{"formula": "orthorhombic LaCuO₃", "sg": "Pbcm, #57", "xc": "DFT (r2SCAN)", "field gradient Vzz (La) [×10²¹ V/m²]": -7.44, "field gradient's asymmetry (La)": 0.13, "quadrupole coupling size (La) [MHz]": 37.1, "highest NQR line (La) [MHz]": 7.93, "field gradient Vzz (Cu) [×10²¹ V/m²]": -9.68, "field gradient's asymmetry (Cu)": 0.06}
{"formula": "rhombohedral ZnGa₄As₄S", "sg": "R3m, #160", "xc": "HSE06 with spin–orbit coupling", "undoped Seebeck coefficient with scattering by density of states (900 K) [μV/K]": -729}
{"formula": "orthorhombic BaMgGeS₄", "sg": "Fdd2, #43", "xc": "r2SCAN+rVV10", "shear modulus [GPa]": 18.4, "Young's modulus [GPa]": 47.6, "Poisson ratio": 0.29, "density [g/cm³]": 3.32, "hydrostatic bulk modulus [GPa]": 37.8, "universal anisotropy index": 0.34}
{"formula": "Rb2CrNpS4", "sg": "P2/m", "xc": "r2SCAN+rVV10", "sizes of spin moments (with spin-orbit coupling, Cr) [μB]": 3.10, "sizes of spin moments (with spin-orbit coupling, Np) [μB]": 3.30, "net spin moment (with spin-orbit coupling) [μB per formula unit]": 6.86}
{"formula": "monoclinic SrFe₂(SeO₃)₄", "sg": "P2/m, #10", "xc": "r2SCAN+U", "magnetic moment [μB per atom]": 0.00}
{"formula": "Pt2Al", "sg": "Fm-3m", "case": "(100) surface", "xc": "DFT (r2SCAN)", "surface energy [J/m²]": 1.97}
{"formula": "tetragonal Hg₂GeTe₄", "sg": "I4̄, #82", "xc": "hybrid DFT (HSE06)", "calculated least direct gap [eV]": 0.79, "observed": "band gap 0.4 eV (polycrystal, Goldsmid-Sharp estimate from the measured Seebeck maximum)"}
{"formula": "Tl2Cd2(SO4)3", "sg": "P213", "xc": "MS2", "formation energy [eV per atom]": -1.33}
{"formula": "orthorhombic Pt₃AuO₆", "sg": "Cmmm, #65", "xc": "DFT (r2SCAN)", "Curie Weiss temperature [K]": 70}
{"formula": "monoclinic CaMnF₅", "sg": "C2/c, #15", "xc": "r2SCAN+U", "energy above hull [meV/atom]": 0.0, "density [g/cm³]": 3.11}
{"formula": "Ia3̄ indium oxide (110)/P4₂/nmc hafnium oxide (100)", "xc": "r2SCAN+rVV10", "work of separation [J/m²]": 2.88, "shortest distance across [Å]": 2.08, "interface dipole [eV]": -0.00923}
{"formula": "Y4PdBi", "sg": "P21/m", "xc": "DFT (r2SCAN)", "states at the Fermi level [per eV per atom]": 0.72}
{"formula": "Si2ON2", "sg": "Imm2", "xc": "DFT (r2SCAN)", "density [g/cm³]": 2.78, "energy above competing phases [meV/atom]": 35, "cohesive energy [eV/atom]": 6.15, "observed": "Si2ON2 (orthorhombic, Cmc21): density 2.81 g/cm³ (theoretical (full) density)"}
{"formula": "cubic CoNiAs", "sg": "F4̄3m, #216", "xc": "DFT (PBEsol)", "formation energy [eV per atom]": -0.22}
{"formula": "orthorhombic AgVSe₂", "sg": "Pbcm, #57", "xc": "DFT (r2SCAN)", "calculated least direct gap [eV]": 0.39}
{"formula": "nowackiite (Cu₆Zn₃As₄S₁₂)", "case": "arsenic monovacancy, 9b position, fractional coordinates 0.16, 0.12, 1.0", "xc": "r2SCAN with HSE06 band edges", "unpaired electrons (charge -1)": 2, "unpaired electrons (charge -2)": 1, "unpaired electrons (charge -3)": 0.00}
{"formula": "orthorhombic Ag₂AlF₅", "sg": "Immm, #71", "xc": "GW (G₀W₀@r2SCAN)", "calculated band gap [eV]": 4.84}
{"formula": "B1 chromium mononitride", "xc": "r2SCAN+D3", "spin moment of Cr [μB]": 2.31, "observed": "ordered moment 2.4 μB (for Cr, in the orthorhombic phase below the Néel point, by neutron diffraction)"}
{"formula": "orthorhombic Rb₂Mn₃S₄", "sg": "Ibam, #72", "case": "neutral sulfur monovacancy, periodic cell with 36 atoms", "xc": "r2SCAN+rVV10", "remark": "not the ground state", "calculated widest gap near the Fermi level [eV]": 0.819, "calculated gap between filled and empty levels [eV]": 0.819}
{"formula": "Hf3Zr7Ga3Sb3", "sg": "P-62m", "xc": "DFT (r2SCAN)", "states at Fermi level with spin-orbit coupling [per eV per atom]": 0.48}
{"formula": "monoclinic Ca₂ZnMoO₆", "sg": "P2₁/c, #14", "xc": "DFT (r2SCAN)", "electrons per atom (filled shells, Zn 3d)": 9.9, "band centre from the valence band top (filled shells, Zn 3d) [eV]": -4.16, "electrons per atom (filled shells, Mo 4d)": 3.4, "band centre from the valence band top (filled shells, Mo 4d) [eV]": -4.32, "electrons per atom (filled shells, O 2p)": 5.1, "band centre from the valence band top (filled shells, O 2p) [eV]": -2.22}
{"formula": "zirconium tungstate", "case": "nitrogen-for-oxygen substitution (1-fold site) in a sheet, 1 in every 24 substituted", "xc": "DFT (r2SCAN)", "net spin moment of the cell [μB]": 1, "largest spin moment on one atom [μB]": 0.601}
{"formula": "P6₃/mmc rhodium monotelluride (101̄0)/F4̄3m ScPdSb(110)", "xc": "r2SCAN+rVV10", "shortest distance across [Å]": 2.63, "interface dipole [eV]": 0.68}
{"formula": "MgMn2SnO6", "sg": "R3", "case": "double counting: fixed, bands: pbesol, kelvin: 600", "xc": "PBEsol+DMFT at 600 K with a fixed double counting, paramagnetic", "paramagnet's gap by DMFT [eV]": 1.46, "paramagnet's largest lasting local moment along one axis by DMFT [μB]": 4.72, "largest instantaneous local moment along one axis by DMFT [μB]": 4.75}
{"formula": "rhombohedral Sc₃YO₆", "sg": "R3̄, #148", "xc": "DFT (r2SCAN)", "density [g/cm³]": 4.167, "mean distance to the nearest neighbour [Å]": 2.070, "lattice constant a [Å]": 9.045, "lattice constant c [Å]": 10.79, "mean distance from the Y site to its 6 nearest neighbours [Å]": 2.213}
{"formula": "triclinic CuVO₃", "sg": "P1̄, #2", "xc": "r2SCAN+U", "shear modulus [GPa]": 18, "Young's modulus [GPa]": 47}
{"formula": "trigonal YSc₂Se₃", "sg": "P3̄m1, #164", "xc": "linear response in r2SCAN", "electron-phonon coupling λ in r2SCAN": 1.18}
{"formula": "tetragonal Cd₄Co", "sg": "I4/m, #87", "case": "(001) plane strained biaxially by +0.75%", "xc": "DFT (PBEsol)", "density of states within about 0.2 eV of the Fermi level [states/eV per atom]": 0.480, "energy relative to the unstrained cell [meV/atom]": 0.461, "mean in-plane stress, positive in tension [GPa]": 0.527}
{"formula": "orthorhombic ordered Ba₀.₅Sr₀.₅NiZnSi₂", "sg": "C222, #21", "xc": "PET-OMat-S (machine-learned potential)", "formation energy [eV per atom]": -0.35}
{"formula": "KCuPuBr5", "sg": "C2/c", "xc": "r2SCAN+rVV10", "magnetic moment [μB per atom]": 0.62}
{"formula": "monoclinic Ca₂MgScS₄", "sg": "P2/m, #10", "xc": "DFT (r2SCAN)", "volume [Å³ per atom]": 20.1}
{"formula": "(201) tetragonal Zr₂N surface", "sg": "P4₂/mnm, #136", "xc": "DFT (r2SCAN)", "surface energy [J/m²]": 2.34}